DFT-r2SCAN predicts that a-Sn14Ge23Te32Se31 (remark: a learned potential made the glass) has a zero-frequency dielectric constant of 23.759.
r²SCAN+rVV10 predicts that NdTe2Se (space group No. 63) has an average volume per atom of 29.0 Å^3/atom. In experiments on it, the volume is 28.31 Å³/atom (diffraction).
r²SCAN+rVV10 predicts that SrAuSbTe3 (space group P21/m) has an elastic stiffness constant C44 of 17.7 GPa, an elastic stiffness constant C55 of 16.4 GPa, an elastic stiffness constant C66 of 33.5 GPa, an elastic stiffness constant C15 of -3.7 GPa, an elastic stiffness constant C25 of -1.8 GPa and an elastic stiffness constant C35 of 0.3 GPa.
r²SCAN+rVV10 gives the (11-20) surface of WSi2N4 (space group R3m) a surface formation energy of 3.65 J m⁻².
r²SCAN+rVV10 predicts that Ag2S (space group No. 129) has an electron effective mass of 0.19 mₑ. In the lab, Ag2S (P21/c) shows an electron mass of 0.2 m_e (300 K).
v2-sregTM predicts that Co2CuAl3 (space group P3m1) has a mean density of states in a window of roughly ±0.2 eV centred on EF of 0.594 states/eV per atom, a DOS spin polarization near EF of -47.16 % and a largest local spin magnetic moment μ_spin of 1.836 μB.
DFT-r2SCAN gives TiNiCuIn (space group No. 216) a Fermi-level density of states of 0.46 per eV per atom.
DFT-PBEsol gives Fe6InSi (space group No. 166) a mean density of states in a window of roughly ±0.2 eV centred on EF of 0.795 states/eV per atom, a DOS spin polarization near EF of -32.96 %, a largest local spin magnetic moment μ_spin of 2.415 μB, a spin-orbit-induced magnetic anisotropy energy (positive for an easy axis) of 0.008 meV/atom, a MCA energy density (+ easy axis, − easy plane) of 0.103 MJ/m³ and an orbital magnetic moment μL of the most magnetic species of 0.045 μB.
r²SCAN+rVV10 predicts that LiCdIn3Bi4 (space group No. 215) has an average volume per atom of 34.0 Å^3/atom.
r²SCAN+rVV10 with HSE06 band edges gives a missing Zn atom in AgCuZnSnTe4 (space group No. 82) (remark: further charges may be stable) a number of unpaired spins in charge state -1 of 1 and a number of unpaired spins in charge state -2 of 0.00.
DFT-r2SCAN gives Cu2HgS (space group I-42d) a distance to the convex hull of 74 meV/atom, a crystal binding energy relative to isolated atoms of 2.89 eV per atom, a density of 6.99 g/cm^3 and an energy of formation including the spin-orbit interaction of -0.087 eV per atom.
DFT-r2SCAN gives Sr2MgIn7 (space group No. 115) a ħω_p of 4.01 eV, an RMS Fermi velocity of 8.47 ×10⁵ m/s, a λ × ρ0 of 27.6 ×10⁻¹⁶ Ω m², a lowest plasma frequency ωp of 2.28 eV, a ħω_p (max) of 4.64 eV and a ρ0λ along the best axis of 21.4 ×10⁻¹⁶ Ω m².
DFT-r2SCAN predicts that Zr3TiIn (space group No. 63) has a Zr 4d projected DOS at the Fermi level (states/eV per Zr atom) of 1.02, a Ti 3d projected DOS at the Fermi level (states/eV per Ti atom) of 0.84, an In 5s projected DOS at the Fermi level (states/eV per In atom) of 0.022 and an In 5p projected DOS at the Fermi level (states/eV per In atom) of 0.29.
HSE06+SOC gives holes in half-Heusler YPtSb a largest ratio of power factor to scattering time at room temperature of 3.7 ×10¹⁰ W/(m K² s), a largest ratio of power factor to scattering time at 600 K of 10 ×10¹⁰ W/(m K² s) and a largest ratio of power factor to scattering time at 900 K of 19 ×10¹⁰ W/(m K² s).
DFT-r2SCAN predicts that LaPt3Al2 (space group No. 191) has an average Bader charge of La of 1.67 e, an average Bader charge of Pt of -1.87 e and an average Bader charge of Al of 1.97 e.
DFT-HSE06 predicts that CrNbF6 (space group I4/mmm) has a size of the largest magnetic moment inside any chromium atomic sphere of 3.13 μB and a size of the largest magnetic moment inside any niobium atomic sphere of 0.47 μB.